According to SevenNet-0 (machine-learned potential), YScInAl in P4mm, #99 has a wavenumber of the lowest-lying optical phonon at the Brillouin zone centre (negative if imaginary) of 80.01 cm^-1.
At the r2SCAN level, TiNiRhAu in Pmmm, #47 shows an interband contribution to ε_2 at 3 eV of 25 and an interband contribution to ε_2 at 5 eV of 6.1.
At the r2SCAN level, ordered Mg0.75Cd0.25O in Cmmm, #65 (at a pressure of 15 GPa) shows a wavenumber of the lowest-lying optical phonon at the Brillouin zone centre (negative if imaginary) of 172.2 cm^-1, an orientation-averaged phonon thermal conductivity at room temperature of 17.36 W/(m K) and a mean phonon thermal conductivity κ_ph at room temperature, excluding phonon-isotope scattering of 18.30 W/(m K).
According to r2SCAN, Hf3NiPd3As4 in Pm has an average phonon frequency ⟨ω⟩ of 148 cm^-1, a Θ_D from the first moment of the phonon DOS of 285 K, a largest phonon band gap of 8 cm^-1, a ZPE of 27.6 meV atom⁻¹ and a mass-specific isochoric heat capacity at 298 K of 0.215 J/g·K.
At the r2SCAN level, Ir2AgZn5 in I4/mmm, #139 (ε_[100] = +1%, uniaxial) shows a volume of 14.1 A^3/atom.
At the Boltzmann equation in r2SCAN, with In's mass set to 27 level, Y3InO6 in Cmc21 (temperature: 300, mass of: In, mass: 27.0) shows a share of κ_lat due to interband phonon tunnelling at room temperature (r2SCAN, Boltzmann equation, mass substitution on one element) of 11.14 %, a four-phonon scattering fraction for heat-carrying modes at room temperature from the Boltzmann transport equation with r2SCAN and an altered atomic mass for one element of 8.0 %, a Λ_50 at room temperature (phonon BTE, r2SCAN, mass of one element changed) of 33.4 nm, an a-axis lattice thermal conductivity κ_lat at room temperature with mass substitution on one element (r2SCAN, phonon BTE) of 3.83 W/(m K), a b-direction κ_ph at room temperature from the Peierls–Boltzmann equation at the r²SCAN level, with one element assigned a different atomic mass of 3.61 W/(m K) and a phonon thermal conductivity in the c direction at room temperature from the BTE with r2SCAN force constants and one element assigned a different mass of 5.89 W/(m K).
At the HSE06 level, Al7GeW12O48 in P1, #1 shows a computed band gap E_g of 2.91 eV.
According to EV93, Sc2O2Se in P-3m1 has a hole effective mass m_h* harmonically averaged over directions of 0.495 m0.
According to G₀W₀@r2SCAN, Pd2AsSe in P-6m2, #187 has an inelastic lifetime τ of 2 eV electrons in the G0W0 approximation of 4.7 fs, a single-shot GW inelastic MFP of excited electrons at 2 eV of 2.3 nm, a single-shot GW inelastic MFP of excited electrons at 5 eV of 2.6 nm, a G0W0 hole lifetime at 2 eV of 6.5 fs and an inelastic scattering length of holes at 2 eV in the G0W0 approximation of 2.4 nm.
At the PBEsol level, Al5Se8 in F-43m, #216 shows a calculated density of 4.57 g/cm³, an E_compound − E_competing phases of 55 meV atom⁻¹ and a density of states at the Fermi level of 0.57 per eV per atom.
According to PBEsol, Sn4Te3Se in C2 (remark: without LO-TO splitting) has a highest Γ-point phonon frequency of 108 cm^-1.
According to r2SCAN+D4, antimony trisulfide (Sb2S3) in R-3m, #166 has a net spin moment of 0.00 μB per atom.
At the r2SCAN+U level, Ba3Fe2ZrO8 in P-3m1, #164 shows a m_h* (ab plane) of 32 m0 and a hole eff. mass (c direction) of 2.5 m0.
According to r2SCAN, an isolated Si impurity in Sr2Bi2Ti2OF2 in I4/mmm, #139 (remark: it replaces Bi; with a chemical potential of -0.5 eV for the replaced atom) has a ΔH_sol (elemental solute reference) of 0.22 eV.
According to r2SCAN, CaPd3In6 in P2_1/m, #11 has a Bader partial charge averaged over Ca sites of 1.38 e, a Bader partial charge averaged over Pd sites of -0.95 e and a Bader partial charge averaged over In sites of 0.25 e.
At the r2SCAN+rVV10 shifted to the HSE06 gap level, GeAsP in C2 shows a 589 nm refractive index for polarization 21° off the c-axis of 3.36, a real part of the refractive index for E ∥ b at 589 nm of 3.37 and a 589 nm refractive index along an indicatrix axis inclined at 41° to a of 3.68.
At the r2SCAN level, Ca3LaAl8 in R3m, #160 shows a formation energy per atom of -0.40 eV/atom.
At the HSE06 level, the Mn_Ga defect in ordered Ga0.25Al1.75O3 in R-3, #148 shows a free-to-bound emission linewidth at room temperature (hole capture in charge state -1) of 0.83 eV.
According to r2SCAN, Mg2Zn7(01-18) in R-3m, #166 (remark: perhaps lowered by a distortion) has an E_surf of 0.89 J m⁻².
According to r2SCAN, CaMgAgZn in F-43m, #216 has a volume of 21.2 A^3/atom.
According to r2SCAN, ErCoSi in Pnma, #62 has a net magnetisation without the 4f contribution of 0.00 μB per formula unit.
In the lab, SmAlO3 (Pnma) shows a volume of 10.46 Å³/atom (diffraction). At the RPBE level, samarium aluminate perovskite shows a volume of 11.0 A^3/atom.
In the lab, TaMoN (P4/nmm) shows a volume of 12.34 Å³/atom (diffraction). At the revTPSS level, TaMoN in P4/nmm, #129 shows a volume of 12.2 A^3/atom.
According to r2SCAN, ytterbium gallium garnet (Yb3Ga5O12) (temp. 300 K) has a lattice thermal conductivity κ_l in the absence of isotopic disorder of 6.8 W/(m K), a ρc_v of 2.80 MJ/(m³ K), a C_v-weighted anharmonic phonon linewidth as % of frequency of 1.8 and a force from third-order IFCs as % of that from second-order IFCs at classical thermal displacements of 15.
At the r2SCAN+rVV10 level, Ba2MgAsP in Cmc2_1, #36 shows a bulk modulus B_0 of 40 GPa.
According to PBEsol+U, ScAuF6 in R-3, #148 has a N(E) within ~0.2 eV of E_F of 1.008 states/eV per atom.
According to r2SCAN+rVV10, Cs3ScNp2Te6 in C2/m, #12 has a cohesive energy of 4.06 eV/atom, a calculated density of 5.94 g/cm³ and a ΔE_f with SOC of -1.378 eV/atom.
According to r2SCAN+rVV10, Nb3S4 in P-3m1, #164 has a stiffness matrix element C11 of 236 GPa, a stiffness matrix element C12 of 65.2 GPa, a stiffness matrix element C13 of 28.3 GPa, a stiffness matrix element C33 of 84.2 GPa, a stiffness matrix element C44 of 24.7 GPa and a stiffness matrix element C14 of -6.3 GPa.
According to PET-MAD-S 1.6 (machine-learned potential), ScPdAg in Cmcm (+1.5% shear strain between [010] and [100]) has a wavenumber of the lowest-lying optical phonon at the Brillouin zone centre (negative if imaginary) of 59.46 cm^-1.
According to r2SCAN+rVV10, ordered PtTe0.5Se1.5 in C2/m, #12 (remark: without LO-TO splitting) has a highest Γ-point phonon frequency of 221 cm^-1.
According to r2SCAN, In3AsS2 in Immm, #71 has a V_zz at the As nucleus of 3.54 ×10²¹ V/m², an arsenic electric field gradient (EFG) asymmetry parameter of 0.92, an absolute value of the nuclear quadrupole coupling constant of arsenic of 26.7 MHz, a highest nuclear quadrupole resonance frequency of arsenic of 15.1 MHz, a V_zz at the S nucleus of 0.58 ×10²¹ V/m² and a sulfur electric field gradient (EFG) asymmetry parameter of 0.98.
According to HSE06 + SOC, Cu3VO4 in I-42m has an intrinsic Seebeck coefficient along the a axis at 900 K of -623 μV K⁻¹ and an undoped thermopower at 900 K with ∇T along c of -488 μV K⁻¹.